First-principles data

HSE06 predicts that K2InI5 (C2) (remark: without LO-TO splitting) has a top optical phonon of 176 cm⁻¹.
PBEsol predicts that Ti4AlSn (C2/m) (remark: without LO-TO splitting) has a top optical phonon of 309 cm⁻¹.
rev-vdW-DF2 gives SnPtS2Te2 (P3m1) (remark: without LO-TO splitting) a top optical phonon of 267 cm⁻¹.
HSE06 predicts that RbCu3OSe (P3m1) (remark: without LO-TO splitting) has a top optical phonon of 549 cm⁻¹.
PBEsol gives Cd2SnSSe2 (P3m1) (with the lattice vectors of Cd2ZnSSe2) (remark: without LO-TO splitting) a top optical phonon of 314 cm⁻¹.
r2SCAN predicts that TaN (P-62m) (remark: without LO-TO splitting) has a top optical phonon of 697 cm⁻¹.
LDA predicts that Si3Ge5 (P-43m) (remark: without LO-TO splitting) has a top optical phonon of 404 cm⁻¹.
PBEsol predicts that Fe3Pt8 (C2/m) (remark: without LO-TO splitting) has a top optical phonon of 201 cm⁻¹.
MEAM (force field) predicts that Mn3Fe2Co2 (R3m) (remark: without LO-TO splitting) has a top optical phonon of 268 cm⁻¹.
r²SCANh gives 15R-ZnS (R3m) (remark: without LO-TO splitting) a top optical phonon of 345 cm⁻¹. Experiment gives ZnS (F-43m) a highest zone-centre phonon of 277 cm⁻¹ (Raman scattering at room temperature).
PBEsol gives MgCd2Zn3S6 (P3m1) (remark: without LO-TO splitting) a top optical phonon of 386 cm⁻¹.
PET-MAD-S 1.6 (machine-learned potential) predicts that Pb2SnZnS4 (P4/mmm) (remark: without LO-TO splitting) has a top optical phonon of 317 cm⁻¹.
vdW-DF3-opt2 predicts that MgSc2Rh (P4/mmm) (remark: without LO-TO splitting) has a top optical phonon of 243 cm⁻¹.
PBEsol predicts that hexagonal MnCoGe (P6_3/mmc) (+2.4% biaxial strain in (10-10), no Poisson relaxation) (remark: without LO-TO splitting) has a top optical phonon of 281 cm⁻¹.
PET-OMAD-S (machine-learned potential) gives In3As2Sb (I-4m2) (remark: without LO-TO splitting) a top optical phonon of 202 cm⁻¹.
r²SCAN+U+rVV10 predicts that Cs2NaVCl6 (Fm-3m) (remark: without LO-TO splitting) has a top optical phonon of 309 cm⁻¹.
r2SCAN predicts that Ca2Sn3O8 (C2/m) (+2% [010] uniaxial strain) (remark: without LO-TO splitting) has a top optical phonon of 622 cm⁻¹.
PET-OMat-S (machine-learned potential) predicts that ScPdPtZn (F-43m) (remark: without LO-TO splitting) has a top optical phonon of 230 cm⁻¹.
MACE-MPA-0 (machine-learned potential) predicts that LiZn2ScO4 (I-42m) (remark: without LO-TO splitting) has a top optical phonon of 573 cm⁻¹.
r²SCAN+rVV10 predicts that MoSeS (P-3m1) (remark: without LO-TO splitting) has a top optical phonon of 445 cm⁻¹. In experiments on MoSeS (Janus 2H-type monolayer, P3m1), the highest zone-centre phonon is 444 cm⁻¹ (monolayer, 10 K, Raman).
HSE06 gives Y3OsZn2 (P4/mmm) (remark: without LO-TO splitting) a top optical phonon of 211 cm⁻¹.
r²SCAN+U gives CsCoCl3·2H2O (Pcca) (remark: without LO-TO splitting) a top optical phonon of 3545 cm⁻¹.
HSE06+D3(BJ) gives ZnCdAl2Br8 (P1) (remark: without LO-TO splitting) a top optical phonon of 453 cm⁻¹.
r2SCAN gives Ni8Sn (I4/mmm) ((001) plane strained biaxially by -3%) (remark: without LO-TO splitting) a top optical phonon of 303 cm⁻¹.
HSE06 gives Sr4SnSe5 (R-3m) (remark: without LO-TO splitting) a top optical phonon of 196 cm⁻¹.
r2SCAN predicts that Ca2WO5 (P2_1/c) (remark: has imaginary modes; without LO-TO splitting) has a top optical phonon of 875 cm⁻¹.
HSE06+D3 gives CaMgSbCl (R-3m) (with the lattice vectors of CaMgAsCl) (remark: without LO-TO splitting) a top optical phonon of 309 cm⁻¹.
PET-MAD-S 1.6 (machine-learned potential) gives Ag2Bi2S3Se (C2) (with the lattice vectors of Ag2Tl2S3Se) (remark: without LO-TO splitting) a top optical phonon of 310 cm⁻¹.
r2SCAN predicts that YCo2Si2 (I4/mmm) (remark: without LO-TO splitting) has a top optical phonon of 410 cm⁻¹.
PBEsol predicts that Cu2SnGeTe4 (I-42m) (remark: without LO-TO splitting) has a top optical phonon of 184 cm⁻¹.
PBEsol gives SrNiTeO6 (P312) ((0001) plane strained biaxially by +2.4%) (remark: without LO-TO splitting) a top optical phonon of 661 cm⁻¹.
PBEsol gives Sc2In2YN5 (C2/m) (remark: without LO-TO splitting) a top optical phonon of 576 cm⁻¹.